QSGW with the vertex predicts that Sc2ZnO4 spinel has a QP energy gap at the vertex-corrected QSGW level of 6.66 eV and a minimum direct band gap from QSGW with vertex corrections of 6.66 eV.
Measurements on SnO2 (Pbcn) find a band gap of 3.74 eV (film, optical transmission). QSGW with the vertex predicts that alpha-PbO2-type SnO2 (Pbcn) has a QP energy gap at the vertex-corrected QSGW level of 4.43 eV and a minimum direct band gap from QSGW with vertex corrections of 4.43 eV.